DFT results

## h-indium manganite (P6_3cm)
r2SCAN results
bulk modulus K: 187 GPa

## ZrBeSi (P6_3/mmc)
r2SCAN results
bulk modulus K: 145 GPa

## tetragonal spinel manganese(II,III) oxide
r2SCAN+U results
bulk modulus K: 142 GPa
lab value: bulk modulus 132.6 GPa (synchrotron X-ray diffraction to 7.2 GPa)

## YNb2Si2 (I4/mmm)
r2SCAN results
bulk modulus K: 138 GPa

## Sr2Pd6Sb3 (P-62m)
r2SCAN results
bulk modulus K: 83 GPa

## Ba6Te5Se (C2/m)
r2SCAN+rVV10 results
bulk modulus K: 34 GPa

## AuGe12Si16P3 (P1)
r2SCAN results
bulk modulus K: 85 GPa

## Pt3TeO8 (P63mc)
r2SCAN results
bulk modulus K: 86 GPa

## AgCuAl2S4 (I-42m)
r2SCAN+rVV10 results
bulk modulus K: 84 GPa

## barium hexahydroxostannate (P2_1/c)
r2SCAN results
bulk modulus K: 44 GPa

## Co2Ni2Cu (R3m)
MACE-MPA-0 (machine-learned potential) results
bulk modulus K: 188 GPa

## FeIr5Al4 (P4/mmm)
r2SCAN results
bulk modulus K: 252 GPa

## Ba5SrO6 (C2/m)
r2SCAN results
bulk modulus K: 78 GPa

## Sc3InS6 (R3)
r2SCAN results
bulk modulus K: 86 GPa

## In3Al4Sb7 (R3m)
PBEsol results
bulk modulus K: 49 GPa

## Cu2InBSe4 (I-4)
r2SCAN results
bulk modulus K: 75 GPa